Computed values

tetragonal europium titanium oxide
functional: DFT-r2SCAN
log moment slope with log volume: 0.03
hydrostatic bulk modulus: 192 GPa
measured: bulk modulus = 190.3 GPa (powder, 295 K, synchrotron diffraction in a diamond anvil cell)

Co4ZnGa5 (P4/mmm)
functional: DFT-r2SCAN
log moment slope with log volume: 1.64
hydrostatic bulk modulus: 146 GPa

YbMn2O5 (Pbam)
functional: r2SCAN+U
log moment slope with log volume: 0.23
hydrostatic bulk modulus: 168 GPa

Sc6Co5Pt (Cmmm)
functional: DFT-r2SCAN
log moment slope with log volume: 1.80
hydrostatic bulk modulus: 108 GPa

WCrRhIr (Pmmm)
functional: DFT-r2SCAN
log moment slope with log volume: 2.96
hydrostatic bulk modulus: 282 GPa

Sr3Zn (Cmcm)
functional: DFT-r2SCAN
log moment slope with log volume: -0.25

CaMnN3 (Cmcm)
functional: DFT-r2SCAN
log moment slope with log volume: 2.02
hydrostatic bulk modulus: 96.5 GPa

ScMn2Al5 (I4/mmm)
functional: DFT-r2SCAN
log moment slope with log volume: 1.56
hydrostatic bulk modulus: 84.9 GPa

Sr8As2P3 (Cmmm)
functional: r2SCAN+rVV10
log moment slope with log volume: 0.45
hydrostatic bulk modulus: 38.7 GPa

Fe15Co (Pm-3m)
functional: DFT-r2SCAN
log moment slope with log volume: 0.36
hydrostatic bulk modulus: 203 GPa

LaCoRh2Ga4 (R-3m)
functional: DFT-r2SCAN
log moment slope with log volume: 3.72
hydrostatic bulk modulus: 111 GPa

Sc6C3Se2 (C2/m)
functional: DFT-r2SCAN
log moment slope with log volume: 1.69
hydrostatic bulk modulus: 101 GPa